We ran PET-OMat-S (machine-learned potential) on SnZnLiNaSe$_{4}$ (space group Pc, #7) and found that its lowest optical phonon at the zone centre (negative if imaginary) is 37.64 cm⁻¹. When Ce$_{4}$LiS$_{5}$ (space group I4/m, #87) is calculated with r2SCAN meta-GGA, the site moments (Ce) is 1.04 μB. When Co$_{3}$NbTa$_{2}$Si$_{3}$ (space group Amm2, #38) is calculated with r2SCAN meta-GGA, the density is 9.97 g/cm³, the energy above competing phases is 107 meV/atom, the cohesive energy is 6.19 eV/atom and the states at Fermi level is 0.35 per eV per atom. When MnInO$_{5}$As (space group P-1, #2) is calculated with r2SCAN+U+rVV10, the density is 5.35 g/cm³ and the energy above competing phases is 4 meV/atom. When InRh$_{4}$Sc$_{3}$ (space group Im-3m, #229) is calculated with Meep, on r2SCAN, the wire-grid extinction ratio at 365 nm is 26.9 dB and the wire-grid transmittance at 365 nm is 66 %. When rock-salt LaP (space group Fm-3m, #225) is calculated with r2SCAN+rVV10, the highest mode slope is 3.9 cm-1/GPa, the highest mode Gruneisen parameter is 1.90, the least Gruneisen parameter of modes from 50 cm-1 is 1.9 and the bulk modulus is 78 GPa. In the lab, it shows a bulk modulus of 67 GPa. When Ga$_{2}$Cu$_{4}$Y$_{2}$Ca (space group C2/m, #12) is calculated with r2SCAN meta-GGA, the formation energy is -0.37 eV/atom. We ran r2SCAN meta-GGA on AuPdSb$_{4}$ (space group P2$_{1}$/c, #14) and found that its states at the Fermi level per eV per atom of its element (Pd 4d) is 0.28, its states at the Fermi level per eV per atom of its element (Au 5d) is 0.18, its states at the Fermi level per eV per atom of its element (Sb 5s) is 0.078 and its states at the Fermi level per eV per atom of its element (Sb 5p) is 0.44. When CoZn3 (space group P63/mmc) is calculated with r2SCAN meta-GGA, the mean Bader basin volume (Co) is 12.9 Å³ and the mean Bader basin volume (Zn) is 12.8 Å³. When the P vacancy (V$_{P}$) in ZnGeAsP (space group Cc, #9) is calculated with r2SCAN with HSE06 band edges, the zero phonon line (hole capture at charge -1) is 0.81 eV, the relaxation energy (hole capture at charge -1) is 0.16 eV, the mean phonon energy (hole capture at charge -1) is 20 meV, the lower bound on the Huang Rhys factor (hole capture at charge -1) is 8.2, the classical barrier to nonradiative capture (hole capture at charge -1) is 0.65 eV and the emission peak if radiative (hole capture at charge -1) is 0.65 eV. When Rh$_{4}$NbMg$_{3}$ (space group Pmmm, #47) is calculated with r2SCAN meta-GGA, the nearest neighbours (Nb–Rh) is 2.58 Å and the nearest neighbours (Mg–Rh) is 2.63 Å. We ran TASK on MgTe (space group F-43m, #216) ([111] axis strained by -4.5%, remaining dimensions unchanged) and found that its computed band gap is 3.99 eV. In the lab, unstrained MgTe (F-43m) shows a band gap of 3.6 eV. We ran HSE12s on Au$_{3}$Si (space group P6$_{3}$/mmc, #194) and found that its volume is 17.1 Å³/atom. When C12H12Br2CdN4O6 (space group Fdd2) is calculated with r2SCAN+rVV10 shifted to the HSE06 gap, the onset of direct absorption at 1 per μm is 3.23 eV, the computed onset above band gap is 0.36 eV, the onset of direct absorption at 10 per μm is 3.27 eV, the direct absorption at 589 nm is 0.00 per μm and the efficiency of an ideal solar cell 0.5 μm thick by direct absorption is 3.5 %. When CoSi(001) with a Ta(110) overlayer is calculated with r2SCAN+rVV10 (remark: this method failed its lab check), the work of separation is 4.60 J/m², the work of adhesion (at most twice the metal's surface energy) is 4.60 J/m² and the contact angle is 53 degrees. When InRb$_{2}$Sb$_{2}$ (space group C2/m, #12) is calculated with r2SCAN+rVV10, the mean Bader basin volume (Rb) is 30.2 Å³, the mean Bader basin volume (In) is 29.0 Å³ and the mean Bader basin volume (Sb) is 47.8 Å³. When Cu2CdSiS4 (space group Pmn21) is calculated with r2SCAN meta-GGA, the bulk modulus is 80 GPa. We ran r2SCAN meta-GGA on SrGe$_{4}$O$_{9}$ (space group P321, #150) and found that its compliances at 0 K (S11 + S12) is 5.72 1/TPa, its compliances at 0 K (S13) is -1.76 1/TPa and its compliances at 0 K (S33) is 5.94 1/TPa. We ran r2SCAN meta-GGA on the (11-20) surface of Sn$_{2}$Ag$_{3}$Ni$_{3}$ (space group R-3m, #166) (4.3 Å thick film) and found that its density of states within about 0.2 eV of the Fermi level is 0.571 states/eV per atom. When GeBO$_{3}$ (space group Cm, #8) is calculated with r2SCAN meta-GGA, the computed band gap is 5.39 eV. When NbTe2IBr (space group P-1) is calculated with rVV10, the formation energy is -0.63 eV/atom. When NpRb$_{2}$CsF$_{8}$ (space group I-4m2, #119) is calculated with r2SCAN+U, the formation energy is -3.34 eV/atom. When a substitutional Zr impurity at the Sc site (Zr$_{Sc}$) in ScB$_{4}$ (space group P4/mbm, #127) (on 1 of 8 sublattice sites) is calculated with r2SCAN meta-GGA, the lattice constant a is 6.929 Å, the lattice constant c is 3.905 Å, the mean distance from the doped site to its 18 nearest neighbours is 2.743 Å and the change in volume per atom is -0.110 %. When AlGa$_{2}$InSb$_{2}$As$_{2}$ (space group Cm, #8) (-3% axial strain in the [001] direction) is calculated with PBE0+SOC, the computed band gap is 1.31 eV. When Ni$_{4}$SrO$_{8}$ (space group R-3m, #166) is calculated with HSE06, on the structure from r2SCAN+U, of the electrons alone, at long wavelengths, the birefringence is 1.042 and the refractive index is 2.414. When Pt$_{3}$Fr$_{2}$Te$_{4}$ (space group Fmmm, #69) is calculated with r2SCAN+rVV10 shifted to the HSE06 gap, the computed onset above band gap is 0.27 eV, the onset of direct absorption at 10 per μm is 2.37 eV, the direct absorption at 589 nm is 2.6 per μm and the efficiency of an ideal solar cell 0.5 μm thick by direct absorption is 19.1 %. When SnLaTlBr$_{6}$ (space group P-31c, #163) is calculated with r2SCAN+rVV10 shifted to the HSE06 gap, the refractive index at 589 nm (across c) is 2.10 and the refractive index at 589 nm (along c) is 2.04. We ran r2SCAN+rVV10 shifted to the HSE06 gap on SnZnAg$_{2}$TeS$_{3}$ (space group Cm, #8) and found that its computed onset above band gap is 0.08 eV, its onset of direct absorption at 10 per μm is 2.40 eV, its direct absorption at 589 nm is 7.4 per μm and its efficiency of an ideal solar cell 0.5 μm thick by direct absorption is 26.4 %. When Bi$_{4}$RuI$_{2}$ (space group I4/m, #87) is calculated with HSE06 with spin–orbit coupling, the undoped conductivity over relaxation time (a, 600 K) is 0.0037 ×10¹⁸ per Ω m s, the undoped conductivity over relaxation time (a, 900 K) is 0.089 ×10¹⁸ per Ω m s, the undoped conductivity over relaxation time (c, 600 K) is 0.0041 ×10¹⁸ per Ω m s and the undoped conductivity over relaxation time (c, 900 K) is 0.093 ×10¹⁸ per Ω m s. We ran r2SCAN+rVV10 on Bi$_{2}$Mg$_{2}$Sr (space group P-3m1, #164) and found that its mean Bader basin volume (Sr) is 21.4 Å³, its mean Bader basin volume (Mg) is 8.3 Å³ and its mean Bader basin volume (Bi) is 60.1 Å³. We ran r2SCAN meta-GGA on Hf$_{2}$Ag$_{3}$F$_{14}$ (space group P-1, #2) and found that its energy above hull is 25 meV/atom, its cohesive energy is 4.52 eV/atom, its density is 5.60 g/cm³ and its formation energy with spin-orbit coupling is -2.749 eV/atom. We ran PBEsol+DMFT on zinc-blende CuO (+1.2% axial strain in the [110] direction) and found that its computed band gap is 2.94 eV.